First-principles data

[a hybrid's calculation of manganese's light (HSE06 ΔSCF on r2SCAN+U's structure, scaled to measurement)] LiMgSbO4 (space group I-42d, tetragonal): luminescence energy of divalent manganese = 2.36 eV
[a hybrid's calculation of manganese's light (HSE06 ΔSCF on r2SCAN+U's structure, scaled to measurement)] ordered Mg0.8Zn0.2S (space group P2/m, monoclinic): luminescence energy of divalent manganese = 1.86 eV
[a hybrid's calculation of manganese's light (HSE06 ΔSCF on r2SCAN+U's structure, scaled to measurement)] Ca2LaYGa2O8 (space group P21/m, monoclinic), ion: Mn2+: luminescence energy of divalent manganese = 1.8 eV